Computed values

r2SCAN meta-GGA predicts that orthorhombic YScPdCu [Amm2] has a real part ε$_1$ of the complex permittivity for 633 nm light of -6.6 and a dielectric loss factor ε″ at 633 nm wavelength of 13.
r2SCAN meta-GGA predicts that LiScPu2S4 [P2/m] has a Drude plasma energy ħΩ_p of 0.73 eV, a root-mean-square Fermi velocity of 1.17 ×10⁵ m/s, a resistivity–mean free path product (ρλ) of 127 ×10⁻¹⁶ Ω m², a lowest plasma frequency ω$_p$ of 0.36 eV, a maximum plasma frequency of 0.98 eV and a ρ × λ (best axis) of 73.0 ×10⁻¹⁶ Ω m².
r²SCAN+rVV10 with HSE06 band edges predicts that the CuInSe$_2$(110)/ScAlN$_2$(110) [wurtzite (10-10)] interface has a valence band offset ΔE$_v$ (positive if lower in ScAlN$_2$) of 0.991 eV and a conduction band offset ΔE$_c$ (positive if lower in ScAlN$_2$) of -2.48 eV.
DFT (PBEsol) gives Ga2TeSSe [Cc] a CBM effective mass of 0.55 m_e.
r²SCAN+U gives SmMoO4 [C2/c] (remark: 4f levels left out) an energy above the convex hull of 0.0 meV/atom, a volumetric mass density of 6.72 g cm⁻³ and a μ$_{net}$ without 4f moments of 0.00 μB per formula unit.
r²SCAN+rVV10 predicts that rock-salt YbSe [Fm-3m] has a Pugh ratio (K/G) of 1.30, a longitudinal acoustic velocity of 3.74 km s⁻¹, a transverse speed of sound of 2.31 km s⁻¹, a Debye sound velocity v$_D$ of 2.54 km s⁻¹, a T$_D$ of 262 K and a minimum lattice contribution to the thermal conductivity of 0.56 W/mK.
r2SCAN meta-GGA gives Ba2Mg3In5 [P-4m2] a ħω_p (intraband, unscreened) of 4.14 eV, a lowest unscreened intraband plasma energy over electric-field directions of 2.79 eV, a lowest plasmon energy ħω_pl of 10.20 eV, a plasmonic quality factor −ε$_1$/ε$_2$ at 633 nm of 0.20, an opaque-surface solar absorptance α$_{sol}$ of 38 % and a fraction of daylight transmitted by a 10-nm-thick film of 21 %.
r2SCAN meta-GGA predicts that monoclinic SrAl$_2$Si$_2$O$_8$ [C2/c] has an elastic tensor component C$_{46}$ of 7.2 GPa.
r²SCAN+rVV10 predicts that monoclinic CsAuS$_3$ [C2/c] has a per-axis rms displacement of Cs atoms from equilibrium at 298 K of 0.183 Å, a per-axis rms displacement of Au atoms from equilibrium at 298 K of 0.155 Å and a per-axis rms displacement of S atoms from equilibrium at 298 K of 0.169 Å.
HSE06 hybrid DFT predicts that pyrochlore NaSbO$_3$ has an ε$_{inf}$ of 3.07, a refractive index of 1.75, a birefringence δ of 0.000, a below-gap reflectance of 0.075 and an electronic contribution to the polarizability of 6.58 Å³ per formula unit. Measurements on NaSbO3 (R-3) find a refractive index of 1.75 (powder, commercial grade, about 95% pure) and a size of the birefringence of 0.21 (at 589 nm, optically negative, rotary compensator).
r²SCAN+SOC predicts that tetragonal FeNiRh$_4$Al$_2$ [P4/mmm] has a magnetization due to electron spin of 0.71 T.
r2SCAN meta-GGA predicts that CsK2I3 [P-3m1] has an E$_{form}$ of -1.8 eV/atom.
r²SCAN+D3(BJ) gives monoclinic Ga$_2$IBr [C2/m] a directional harmonic mean hole mass ⟨1/m$_h$*⟩⁻¹ of 0.187 m_e.
r²SCAN+rVV10 predicts that Im-3m Fe(100) on P63/m Si3N4(10-10) (remark: this method failed a lab check: work of separation) has a work of separation of 2.81 J/m2.
MACE-MPA-0 (machine-learned potential) gives orthorhombic MgAgZn$_2$ [Cmmm] a minimum optical phonon frequency ω$_{min}$ at the Γ point (imaginary modes negative) of 57.76 cm^-1.
r²SCAN+rVV10 gives monoclinic Rb$_2$U$_2$HfTe$_6$ [C2/m] a calculated VBM-to-CBM gap of the insulating spin channel of 1.59 eV.
r2SCAN meta-GGA gives BeB2C [C2] a mean atomic volume of 8 Å³/atom.
r²SCAN+U shifted to the HSE06 gap predicts that orthorhombic NaNi$_2$CoF$_8$ [Cmmm] has a refractive index extrapolated to infinite wavelength of 1.60, an ε$_{inf}$ of 2.56, a n(589 nm) of 1.65, a long-wavelength birefringence of 0.073, an optical anisotropy Δn (589 nm) of 0.080 and a photon energy at which the direct absorption coefficient reaches 1 μm⁻¹ of 2.92 eV.
r²SCAN+rVV10 gives tetragonal Cs$_4$Pr$_6$C$_2$I$_{13}$ [I4$_1$/amd] a Pr 5d partial density of states at the Fermi level per eV per Pr atom of 0.28, a C 2p partial density of states at the Fermi level per eV per C atom of 0.00 and an I 5p partial density of states at the Fermi level per eV per I atom of 0.023.
HSE12s gives MnB4 [Immm] (spins up-up-down) (remark: doubtful: it includes the strain energy of another functional's geometry) an energy difference ΔE with respect to the FM-initialised solution of -32.16 meV per Mn atom.
HSE06 hybrid DFT predicts that MgV2S3 [P63/mmc] has a calculated band gap of 3.1 eV.
r2SCAN meta-GGA predicts that orthorhombic Sc$_3$Sb$_2$Se [Immm] (uniaxial [100] strain of -3.6%, laterally clamped) has a minimum optical phonon frequency ω$_{min}$ at the Γ point (imaginary modes negative) of 67.70 cm^-1.
r2SCAN meta-GGA gives monoclinic SnTaSe$_2$ [C2] a Ta-site V$_{zz}$ of 7.02 ×10²¹ V/m², a Ta-site field-gradient asymmetry parameter of 0.45, a magnitude of C$_Q$(Ta) of 538 MHz and a highest ν$_{NQR}$(Ta) of 113 MHz.
HSE06 hybrid DFT predicts that RbCd(SO4)2 [P-3] has a calculated bandgap E$_g$ for a single spin orientation of 6.58 eV.